compound & method & conventional cell volume \\
\hline
C6H6NCl (P21/c, 56 atoms per cell, 200 K, diffraction) & experiment & 609.4 Å³, or 10.88 Å³ per atom \\
TbZn (Pm-3m, 2 atoms per cell, diffraction) & experiment & 45.73 Å³, or 22.86 Å³ per atom \\
SrB2F8 (Pbca, Z = 8, 200 K, diffraction) & experiment & 1048 Å³, or 11.90 Å³ per atom \\
VP2O7 (C2/c, Z = 4, diffraction) & experiment & 488.5 Å³, or 12.21 Å³ per atom \\
HfPt8 (I4/mmm, 18 atoms per cell, polycrystal, X-ray diffraction at room temperature) & experiment & 279.1 Å³, or 15.50 Å³ per atom \\
BAs (F-43m, 8 atoms per cell, diffraction) & experiment & 109 Å³, or 13.63 Å³ per atom \\
Mg (hcp, P63/mmc, 2 atoms per cell) & experiment & 46.45 Å³, or 23.22 Å³ per atom \\
Na5HfAs3 (P21/c, 36 atoms per cell, diffraction) & experiment & 881.3 Å³, or 24.48 Å³ per atom \\
Sr2Mn3As2O2 (I4/mmm, Z = 2, 300 K, neutron powder diffraction) & experiment & 322.7 Å³, or 17.93 Å³ per atom \\
NaFe3P3O12 (C2/c, 76 atoms per cell, diffraction) & experiment & 877 Å³, or 11.54 Å³ per atom \\
SiAs2 (Pbam, 24 atoms per cell) & experiment & 548.5 Å³, or 22.85 Å³ per atom \\
Na3PaF8 (I4/mmm, Z = 2, diffraction) & experiment & 331 Å³, or 13.79 Å³ per atom \\
Cs2AgFeCl6 (cubic double perovskite, Fm-3m, 40 atoms per cell) & experiment & 1062 Å³, or 26.55 Å³ per atom \\
UGeO4 (scheelite, I41/a, 24 atoms per cell) & experiment & 290.2 Å³, or 12.09 Å³ per atom \\
Zr5GaSn3 (P63/mcm, 18 atoms per cell, powder, X-ray diffraction) & experiment & 381.8 Å³, or 21.21 Å³ per atom \\
H14C4S3N4O4 (Pbcn, Z = 4, 295 K, diffraction) & experiment & 1198 Å³, or 10.32 Å³ per atom \\
H6C4S2O3 (P21/c, Z = 4, 150 K, diffraction) & experiment & 694.6 Å³, or 11.58 Å³ per atom \\
HfTe5 (Cmcm, 24 atoms per cell, 295 K, powder diffraction) & experiment & 790.5 Å³, or 32.94 Å³ per atom \\
CsNaNbOF5 (Pbcn, Z = 8, 153 K, diffraction) & experiment & 1233 Å³, or 17.12 Å³ per atom \\
HfRh (Pm-3m, 2 atoms per cell, diffraction) & experiment & 33.6 Å³, or 16.80 Å³ per atom \\
EuC6 (P63/mmc, Z = 2, powder) & experiment & 157.1 Å³, or 11.22 Å³ per atom \\
UPd2Al3 (P6/mmm, Z = 1, 295 K, neutron powder diffraction) & experiment & 104.6 Å³, or 17.43 Å³ per atom \\
CuO (C2/c, Z = 4, diffraction) & experiment & 81.08 Å³, or 10.13 Å³ per atom \\
BaLi4 (P63/mmc, 30 atoms per cell) & experiment & 936.1 Å³, or 31.20 Å³ per atom \\
Ca3Cr2Si3O12 (garnet, Ia-3d, Z = 8, 299 K, X-ray diffraction) & experiment & 1728 Å³, or 10.80 Å³ per atom \\
Yb3Co4Ge13 (Y3Co4Ge13 type, Pm-3n, 40 atoms per cell) & experiment & 664.2 Å³, or 16.60 Å³ per atom \\
GdPt2 (C15 Cu2Mg type, Fd-3m, Z = 8) & experiment & 435 Å³, or 18.13 Å³ per atom \\
SmNi9In2 (YNi9In2 type, P4/mbm, 24 atoms per cell) & experiment & 327.6 Å³, or 13.65 Å³ per atom \\
NaBrO3 (P213, Z = 4, gamma-irradiated to 10.01 Mrad, X-ray symmetric focusing camera) & experiment & 302 Å³, or 15.10 Å³ per atom \\
GdCr4Al8 (CeMn4Al8 type, I4/mmm, Z = 2) & experiment & 412.3 Å³, or 15.86 Å³ per atom \\
KLi3GeO4 (P-1, 36 atoms per cell, diffraction) & experiment & 416.1 Å³, or 11.56 Å³ per atom \\
Ni2U (MgZn2 type (C14), P63/mmc, 12 atoms per cell) & experiment & 176.5 Å³, or 14.71 Å³ per atom \\